Calculated properties

Compound, Space group, Theory, Result, observed
Ba(ClO₄)₂ (barium perchlorate), Fddd, r2SCAN, calculated direct band gap 6.71 eV, -
KSbF6, P42/mcm, HSE06, calculated direct band gap 7.66 eV, -
ScB₃O₆, C2, HSE06, calculated direct band gap 6.54 eV; volumetric mass density 2.49 g cm⁻³; formation energy with respect to competing phases 18 meV/atom, -
CdZnSeS, R3m, r2SCAN, calculated direct band gap 1.11 eV, "Cd0.5Zn0.5S0.5Se0.5 (wurtzite, P63mc): band gap 2.45 eV (film, 300 K, optical transmission)"